First-principles data

compound & space group & case & functional & remark & result & lab value \\
\hline
Ca3Cu4 & Cmcm & - & r²SCAN & - & elastic stiffness constant C$_{11}$ 84.1 GPa; elastic stiffness constant C$_{12}$ 36.7 GPa; elastic stiffness constant C$_{13}$ 44.2 GPa; elastic stiffness constant C$_{22}$ 69.6 GPa; elastic stiffness constant C$_{23}$ 37.3 GPa; elastic stiffness constant C$_{33}$ 74.3 GPa & - \\
monoclinic Pt$_3$Zn$_8$ & C2/m, monoclinic & - & r²SCAN & - & ΔH$_f$ -0.46 eV per atom & - \\
TaN(11$\bar{2}$0) [P$\bar{6}$m2]/cubic ZrO$_2$(110) junction & - & - & r²SCAN+rVV10 & this method failed a lab check: work of separation & ideal work of separation 3.25 J/m^2 & - \\
orthorhombic AgCu$_3$O$_4$ & Cmmm, orthorhombic & - & r²SCAN & - & ΔH$_f$ -0.62 eV per atom & - \\
monoclinic Bi$_2$In$_6$SbSe$_3$ & C2/m, monoclinic & - & BLYP & doubtful: it includes the strain energy of another functional's geometry & ΔH$_f$ -0.13 eV per atom & - \\
cubic Ni$_4$PtTa & F$\bar{4}$3m, cubic & - & r²SCAN & - & local magnetic moment on Ta -0.06 μB; local magnetic moment on Ni 0.26 μB & - \\
tetragonal AgGe$_2$LaPd & I$\bar{4}$m2, tetragonal & - & r²SCAN & - & La 5d PDOS per atom integrated over occupied states 2.1; occupied La 5d band center relative to the Fermi level -2.39 eV; La 4f PDOS per atom integrated over occupied states 0.2; occupied La 4f band center relative to the Fermi level -1.86 eV; Pd 4d PDOS per atom integrated over occupied states 9.3; occupied Pd 4d band center relative to the Fermi level -3.08 eV & - \\
tetragonal Ba$_2$PdPt$_4$Sn$_3$ & P$\bar{4}$m2, tetragonal & - & r²SCAN & - & mean Bader charge on barium atoms 1.32 e; mean Bader charge on palladium atoms -0.25 e; mean Bader charge on platinum atoms -1.03 e; mean Bader charge on tin atoms 0.58 e & - \\
orthorhombic B$_{14}$CaMg & Imma, orthorhombic & vacant Mg site (Va$_\text{Mg}$) & r²SCAN with HSE06 band edges & - & unpaired electron number in the q = +2 state 0.00; unpaired electron number in the q = +1 state 1; unpaired electron number in the q = 0 state 0.00; unpaired electron number in the q = -1 state 1; unpaired electron number in the q = -2 state 0.00 & - \\
monoclinic H$_7$N$_2$O$_5$PV & P2$_1$, monoclinic & - & r²SCAN+U+rVV10 & - & local magnetic moment on V 0.71 μB & - \\
monoclinic B$_2$PdRh$_2$ & Cc, monoclinic & - & r²SCAN & - & elastic stiffness constant C$_{11}$ 259 GPa; elastic stiffness constant C$_{12}$ 181 GPa; elastic stiffness constant C$_{13}$ 190 GPa; elastic stiffness constant C$_{22}$ 256 GPa; elastic stiffness constant C$_{23}$ 187 GPa; elastic stiffness constant C$_{33}$ 314 GPa & - \\
monoclinic Cl$_6$FeRbRu & C2, monoclinic & - & r²SCAN+U+rVV10 & - & effective density of states in the valence band at 300 K 5.5e+20 cm^-3; energy separation to the next valence band of the same spin 0.00 eV; energy distance to the opposite-spin VBM 0.27 eV & - \\
trigonal Ga$_2$Mg$_2$S$_4$Se & P$\bar{3}$m1, trigonal & - & rev-vdW-DF2 & - & volume per atom 20.9 Å³ per atom & - \\
tetragonal MgS & P4$_2$/mnm, tetragonal & - & r²SCAN & - & bulk modulus B$_0$ 54 GPa & MgS (Fm-3m): bulk modulus 78.9 GPa (powder, high-pressure equation of state) \\
tetragonal Cr$_2$NpSi$_2$ & I4/mmm, tetragonal & - & r²SCAN & - & Si–Si nearest-neighbor distance 2.36 Å; shortest Cr–Si distance 2.47 Å; shortest Np–Si distance 3.08 Å & - \\
T2-Al$_2$C$_2$Mg & - & - & r²SCAN & - & rms atomic displacement of magnesium per Cartesian direction at 0 K 0.057 Å; rms atomic displacement of aluminum per Cartesian direction at 0 K 0.044 Å; rms atomic displacement of carbon per Cartesian direction at 0 K 0.054 Å & - \\